Calculated properties

When Fe substituting for Ga in Ag2GaGeTe4 (I-4) (1 in 4) is calculated with PBEsol, the electronic DOS in a window of about ±0.4 eV centered on the Fermi energy is 0.296 states/eV per atom, the spin polarisation of the electronic states near the Fermi level is -9.33 %, the net spin magnetization integrated over the cell is 1.913 μ_B and the largest atomic spin magnetic moment is 2.561 μ_B.

We ran HSE06 on Ba_Sr in SrIrIn2 (Cmcm) (1 in 8) and found that its electronic DOS in a window of about ±0.4 eV centered on the Fermi energy is 0.402 states/eV per atom.

We ran PBEsol on FeIrO4 (I41md) and found that its electronic DOS in a window of about ±0.4 eV centered on the Fermi energy is 0.528 states/eV per atom and its largest atomic spin magnetic moment is 1.073 μ_B.

We ran HSE06 on GeSi5C5Sn (Pmm2) and found that its electronic DOS in a window of about ±0.4 eV centered on the Fermi energy is 0.092 states/eV per atom.

We ran LDA on V_Si (q = 0) (next to 9 Mo and 1 Ni) in Mo9NiSi6 (C2) (32-atom cell) and found that its electronic DOS in a window of about ±0.4 eV centered on the Fermi energy is 0.646 states/eV per atom.

We ran HSE06 on LaPd2Pt2Ag (Imm2) and found that its electronic DOS in a window of about ±0.4 eV centered on the Fermi energy is 0.538 states/eV per atom.

We ran OFR2 on SrCaAu2F8 (I422) (remark: doubtful: a missing or small moment may come from starting with too little spin, or none) and found that its electronic DOS in a window of about ±0.4 eV centered on the Fermi energy is 0.436 states/eV per atom.

We ran HSE06 on Hf_Sc in Sc2FeCo3 (R-3m) (1 in 8) and found that its electronic DOS in a window of about ±0.4 eV centered on the Fermi energy is 0.398 states/eV per atom, its spin polarisation of the electronic states near the Fermi level is -23.78 %, its net spin magnetization integrated over the cell is 20.63 μ_B and its largest atomic spin magnetic moment is 2.924 μ_B.

When Gd2YZn6Al6 (Fmmm) is calculated with r2SCAN, the electronic DOS in a window of about ±0.4 eV centered on the Fermi energy is 0.259 states/eV per atom, the spin polarisation of the electronic states near the Fermi level is -8.17 %, the largest atomic spin magnetic moment is 7.192 μ_B and the ΔH_mix relative to YZn2Al2 (I4/mmm) and GdZn2Al2 (I4/mmm) is -0.022 meV atom⁻¹.

In the lab, FePt3 (Pm-3m) shows an ordered moment of 3.3 μB (for Fe, neutron diffraction). When FePt3 (P4/mmm) is calculated with r2SCAN-L, the electronic DOS in a window of about ±0.4 eV centered on the Fermi energy is 0.915 states/eV per atom and the largest atomic spin magnetic moment is 3.358 μ_B.

We ran v2-sregTM on VSeS (Pm) (spins ferromagnetic) and found that its electronic DOS in a window of about ±0.4 eV centered on the Fermi energy is 0.463 states/eV per atom, its spin polarisation of the electronic states near the Fermi level is -9.78 % and its largest atomic spin magnetic moment is 0.827 μ_B.

We ran optPBE-vdW on a neutral Al vacancy in HfPd6Al (P4/mmm) (32-atom cell) and found that its electronic DOS in a window of about ±0.4 eV centered on the Fermi energy is 0.639 states/eV per atom.

When MgRh4Al3 (P4/mmm) is calculated with PBEsol, the electronic DOS in a window of about ±0.4 eV centered on the Fermi energy is 0.192 states/eV per atom.

When ZrTiPt2Ni2Cd2 (P-4m2) (1 + 1 superlattice) is calculated with r2SCAN, the electronic DOS in a window of about ±0.4 eV centered on the Fermi energy is 0.649 states/eV per atom.

As measured, CrB2 (P6/mmm) has an ordered moment of 0.5 μB (hexagonal C32 (AlB2-type), single crystal, for Cr, neutron scattering). We ran PBEsol on AlB2-type chromium diboride and found that its electronic DOS in a window of about ±0.4 eV centered on the Fermi energy is 0.747 states/eV per atom, its spin polarisation of the electronic states near the Fermi level is 44.30 % and its largest atomic spin magnetic moment is 0.630 μ_B.

We ran HSE03 on Ga_Si (5-fold site) in Sr2Pd4ZnSi3 (P-4m2) (16.7% Ga) and found that its electronic DOS in a window of about ±0.4 eV centered on the Fermi energy is 0.413 states/eV per atom.

We ran HSE06 on Sb substituting for Ir (site 2 of 2) in FeIr3 (P4/mmm) (1 in 24) and found that its electronic DOS in a window of about ±0.4 eV centered on the Fermi energy is 0.629 states/eV per atom, its spin polarisation of the electronic states near the Fermi level is -2.89 % and its largest atomic spin magnetic moment is 3.629 μ_B.

When Hf2ZrNi4Si4 (Immm) is calculated with HSE06, the electronic DOS in a window of about ±0.4 eV centered on the Fermi energy is 0.239 states/eV per atom.

We ran PBEsol on Co_Fe (next to 4 Fe, 4 Ni and 4 Pd) in Fe5PtPd2Ni2 (P4mm) (20% Co) and found that its electronic DOS in a window of about ±0.4 eV centered on the Fermi energy is 0.919 states/eV per atom, its spin polarisation of the electronic states near the Fermi level is -56.56 %, its net spin magnetization integrated over the cell is 15.37 μ_B and its largest atomic spin magnetic moment is 2.913 μ_B.

When V_Au (q = 0) (next to 3 Ba and 6 Mg) in Ba3Mg4Au4 (Immm) (33-atom cell) is calculated with HSEsol, the electronic DOS in a window of about ±0.4 eV centered on the Fermi energy is 0.501 states/eV per atom.

When P substituting for C in rock-salt ThC (Fm-3m) (1 in 16) is calculated with HSE06, the electronic DOS in a window of about ±0.4 eV centered on the Fermi energy is 0.225 states/eV per atom.

We ran BEEF-vdW on CuGe4 (P3121) and found that its electronic DOS in a window of about ±0.4 eV centered on the Fermi energy is 0.428 states/eV per atom.

We ran r2SCAN on Pt2Ni3IrAl6 (Amm2) and found that its electronic DOS in a window of about ±0.4 eV centered on the Fermi energy is 0.387 states/eV per atom.

We ran r2SCAN+SOC on Zn3IrSn8 (Pm-3m) and found that its electronic DOS in a window of about ±0.4 eV centered on the Fermi energy is 0.480 states/eV per atom.

When In6N3PAs2 (P3m1) is calculated with LDA, the electronic DOS in a window of about ±0.4 eV centered on the Fermi energy is 0.124 states/eV per atom.

When In substituting for Bi in PtPb3Bi (P42/mnm) (1 in 8) is calculated with rev-vdW-DF2, the electronic DOS in a window of about ±0.4 eV centered on the Fermi energy is 0.459 states/eV per atom.

We ran r2SCAN+D3(BJ) on Nb2WVS8 (Pmm2) and found that its electronic DOS in a window of about ±0.4 eV centered on the Fermi energy is 0.316 states/eV per atom and its largest atomic spin magnetic moment is 1.231 μ_B.

When V_Pd (q = 0) in NbPd4 (I4/m) (40-atom cell) is calculated with HSE12s, the electronic DOS in a window of about ±0.4 eV centered on the Fermi energy is 0.530 states/eV per atom.

When In3HfRh8 (P3m1) is calculated with PBEsol, the electronic DOS in a window of about ±0.4 eV centered on the Fermi energy is 0.877 states/eV per atom.

We ran MS-PBEl on a neutral F vacancy in KCuF3 (Pm-3m) (40-atom cell) and found that its electronic DOS in a window of about ±0.4 eV centered on the Fermi energy is 0.325 states/eV per atom.

When ZrCo2Al (P4/mmm) (P4/mmm order with 33% unlike pairs) is calculated with HSE06, the electronic DOS in a window of about ±0.4 eV centered on the Fermi energy is 0.466 states/eV per atom.

We ran PBEsol on NiRhF6 (R-3) and found that its electronic DOS in a window of about ±0.4 eV centered on the Fermi energy is 0.717 states/eV per atom, its spin polarisation of the electronic states near the Fermi level is -43.88 % and its largest atomic spin magnetic moment is 1.730 μ_B.